First-principles data

With r2SCAN, we obtain for B2 CoAl (Pm-3m) a volume of 11 A^3/atom.
With r²SCAN+rVV10, we obtain for InMgSbTe (P3m1, #156) a volume of 31 A^3/atom.
With r2SCAN, we obtain for WGdSrKO6 (F-43m, #216) a volume of 15 A^3/atom.
Calculations on the silver magnesium aluminum fluoride AgMgAlF6 (Imma, #74) with r2SCAN yield a volume of 14 A^3/atom.
With HSE06+D3, we obtain for claudetite II (As2O3) a volume of 16 A^3/atom. In the lab, As2O3 (P21/c) shows a volume of 15.30 Å³/atom (diffraction).
Calculations on the barium bismuth selenide BaBiSe (P4/nmm, #129) with PBE yield a volume of 37 A^3/atom.
Calculations on the titanium technetium oxide TiTcO4 (P21/c, #14) with r²SCAN+U yield a volume of 11 A^3/atom.
With r2SCAN, we obtain for half-Heusler SnAuMg (F-43m, #216) a volume of 22 A^3/atom. Experiment gives SnAuMg (F-43m) a volume of 21.95 Å³/atom (diffraction).
Calculations on LaPS (Pnma, #62) with r2SCAN yield a volume of 23 A^3/atom.
With PBE, we obtain for NaNb2PTe2 (P-3m1) a volume of 23 A^3/atom.
Calculations on c-BN (uniaxial strain ∥ [001]: +2.4%) with PET-OMat-S (machine-learned potential) yield a volume of 6 A^3/atom. Experiment gives unstrained BN (F-43m) a volume of 5.91 Å³/atom (diffraction).
With PBEsol, we obtain for FeSi-type AlPt a volume of 14 A^3/atom.
With PBE+U, we obtain for the magnesium zinc oxide MgZn2O3 (P3m1, #156) (uniaxial strain ∥ [0001]: +1.5%) a volume of 12 A^3/atom.
With MACE-MPA-0 (machine-learned potential), we obtain for AlB2-type YB2 (uniaxial strain ∥ [11-20]: -1%) a volume of 12 A^3/atom. In the lab, unstrained YB2 (P6/mmm) shows a volume of 11.98 Å³/atom (diffraction).
Calculations on rock-salt SrO ((001) plane strained biaxially by -1%) with rigid-ion Morse (force field) yield a volume of 17 A^3/atom. As measured, unstrained SrO (Fm-3m) has a volume of 17.18 Å³/atom (diffraction).
Calculations on Ti5ZnBi3 (P63/mcm) with r²SCAN+rVV10 yield a volume of 19 A^3/atom.
Calculations on K (Im-3m, #229) with PBEsol yield a volume of 71 A^3/atom. Experimentally, it has a volume of 71.77 Å³/atom (66 K, diffraction).
Calculations on Ga2SeS (R3m, #160) with rev-vdW-DF2 yield a volume of 23 A^3/atom.
Calculations on hexagonal TiB2 with SCAN yield a volume of 8 A^3/atom. Measurements on it find a volume of 8.55 Å³/atom (diffraction).
With r²SCAN+rVV10, we obtain for the rubidium sodium manganese oxide RbNaMn2O4 (Pmmn, #59) a volume of 12 A^3/atom.
Calculations on P (R-3m, #166) with r²SCAN+rVV10 yield a volume of 16 A^3/atom. Experiment gives P (Cmce) a volume of 19.03 Å³/atom (293 K, diffraction).
Calculations on CsNaMgI4 (I222) with r2SCAN yield a volume of 48 A^3/atom.
Calculations on SmSI (R-3m, #166) with rev-vdW-DF2 yield a volume of 33 A^3/atom. In experiments on it, the volume is 32.46 Å³/atom (diffraction).
With PBEsol, we obtain for the Ca-Ag compound CaAg3 (Pm-3m, #221) a volume of 20 A^3/atom.